Calculated properties

H2NaPd (space group #166) by r²SCAN → volume 11 Å³ per atom
F6Pb2Zn (space group #41) by HSE → volume 15 Å³ per atom
Y3Ni3Sb2Te (space group Imm2) by GGA-PBE → volume 21 Å³ per atom
YWO4Cl (space group C2/m) by r²SCAN → volume 17 Å³ per atom
NbS6Ti (space group #6) by rev-vdW-DF2 → volume 18 Å³ per atom
Si3Sn (space group #42) by GGA-PBE → volume 25 Å³ per atom
GaIrLi2 (space group #166) by r²SCAN → volume 13 Å³ per atom [measured: GaIrLi2 (Fm-3m): volume = 13.77 Å³/atom (diffraction)]
C4N4NiZn (space group #49) by r²SCAN → volume 18 Å³ per atom
B2BaO8Si2 (space group #147) by r²SCAN → volume 12 Å³ per atom [measured: B2BaO8Si2 (Pnma): volume = 11.57 Å³/atom (diffraction)]
C4HfTa3 (space group #139) by r²SCAN → volume 11 Å³ per atom
AgKSe (space group #129) by HSEsol → volume 25 Å³ per atom [measured: volume = 25.84 Å³/atom (diffraction)]
beta-Ga2Se3 by GGA-PBE → volume 26 Å³ per atom [measured: volume = 24.56 Å³/atom (diffraction)]